The hydrogen interstitial in ordered Mg0.5Cd0.5SnAs2 in I-4 was studied in r2SCAN+rVV10 with HSE06 band edges, where its (+/0) defect level above the top of the valence band equals 0.83 eV and its (+/0) defect level below the bottom of the conduction band equals 0.01 eV. CaO2 in C2/c was studied in a hybrid's calculation of manganese's light (HSE06 ΔSCF on r2SCAN+U's structure, scaled to measurement) (remark: relaxed in a mixed state, so perhaps too high), where its luminescence energy of divalent manganese equals 1.44 eV.